First-principles data

When C15H18ClNO (P21) is calculated with HSE06, the computed band gap is 5.2 eV.
When ScTaMn4 (R3m) is calculated with r2SCAN, the magnetic moment is 0.7 μB/atom.
We ran r2SCAN+U on Pu₃AgRb₂O₁₂ (R-3m) and found that its nearest neighbours (Pu–O) is 1.81 Å, its nearest neighbours (Ag–O) is 2.43 Å and its nearest neighbours (Rb–O) is 3.06 Å.
When GaZnScO₄ (R3m) (+2.4% biaxial strain parallel to (0001)) is calculated with PBEsol, the computed smallest direct gap is 2.434 eV.
When the 193Ir Mössbauer spectrum of La8IrIn3 (P63mc) is calculated with r2SCAN, the isomer shift against Ir metal (Ir) is 2.67 mm/s.
We ran evGW0@r2SCAN on Al₂CaSrSi₂O₈F₂ (C2) (-1.5% biaxial strain parallel to (010)) and found that its computed smallest direct gap is 8.544 eV.
We ran r2SCAN on sulvanite copper niobium sulfide and found that its volume is 21 Å³/atom. Measurements on it find a volume of 20.80 Å³/atom (294 K, diffraction).
We ran PET-OMat-S (machine-learned potential) on CaAg₂SiSSe₃ (Cm) and found that its lowest optical phonon at the zone centre (negative if imaginary) is 21.42 cm⁻¹.
When RuSr₂N₂ (I4/mmm) is calculated with r2SCAN, the formation energy is -0.6 eV/atom.
When AgYEuTe₃ (Cmcm) is calculated with r2SCAN+rVV10, the effective density of valence states at 300 K is 1.3e+21 per cm³, the distance to the next valence band of its spin is 0.00 eV and the distance to the valence top of the other spin is 0.70 eV.
When the SnSrRb₂Te₄(001) surface (I-42m) (19.9 Å slab) is calculated with SCAN+rVV10, the surface ionization energy is 5.4 eV.
When Al₄SrSb₂O₁₂ (I4/m) is calculated with r2SCAN, the gap slope with pressure is 45.6 meV/GPa, the computed gap slope with log volume is -7.14 eV, the computed least direct gap slope with log volume is -7.14 eV and the hydrostatic bulk modulus is 156 GPa.
When B₃O₃N (Cm) is calculated with r2SCAN, the bulk modulus is 73 GPa.
We ran HSE06 on Ca₅Si₂N₆ (C2/c) and found that its computed band gap is 3.3 eV.
We ran r2SCAN on B2 AgMg and found that its shear modulus is 32 GPa and its Young's modulus is 83 GPa.
When MgSc₂O₄ (R3m) is calculated with PBEsol, the lowest optical phonon at the zone centre (negative if imaginary) is 109.6 cm⁻¹, the mean electronic relative permittivity is 4.139, the long-wavelength refractive index (mean over directions) is 2.034 and the birefringence (extraordinary less ordinary index) is -0.064.
When antimony telluroiodide (C2/m) is calculated with r2SCAN+rVV10, the energy above hull is 0.0 meV/atom, the cohesive energy is 2.51 eV/atom, the density is 5.83 g/cm³ and the formation energy with spin-orbit coupling is -0.249 eV/atom. In the lab, SbTeI (C2/m) shows a formation enthalpy of -55.9 kJ/mol (at 298 K, by electromotive force measurements). In the lab, SbTeI (Pnma) shows a density of 5.96 g/cm³ (298 K, X-ray).
When a Se dopant on an In site (Se_In) in a-InGaZnO4 (mean over sites, Fermi level at the valence band's top, against trigonal Se and tetragonal In) is calculated with r2SCAN (remark: the same calculation in HSE06 failed its lab check; a learned potential made the glass), the formation energy (charge +3) is 1.99 eV, the formation energy (charge +2) is 2.30 eV, the formation energy (charge +1) is 2.02 eV and the formation energy (charge 0) is 4.32 eV.
We ran r2SCAN+rVV10 on GeSiAs2 (P63mc) and found that its volume is 24 Å³/atom.
When CoCa₂SrF₈ (P2/m) is calculated with r2SCAN+U, the Neel temperature is 1.8 K, the mean field temperature is 7.6 K, the Curie Weiss temperature is -7.7 K, the magnon bandwidth is 1.3 meV and the fastest magnon speed is 0.75 km/s.
When Mn₂HfSi₂ (I4/mmm) is calculated with r2SCAN, the magnetic moment is 0.9 μB/atom.
We ran r2SCAN+rVV10 on PuPbK₂Se₄ (P2/m) and found that its electron mass (along b) is 3.0 m_e and its electron mass (along c) is 15 m_e.
When cubic calcium (111) on an orthorhombic indium vanadate (112) substrate, fit 3 is calculated with r2SCAN+rVV10, the shortest distance across is 2.16 Å and the interface dipole is -1.88 eV.
When cassiterite (stannic oxide) (uniaxial [110] strain of +1.6%) is calculated with BEEF-vdW, the lowest optical phonon at the zone centre (negative if imaginary) is 116.5 cm⁻¹.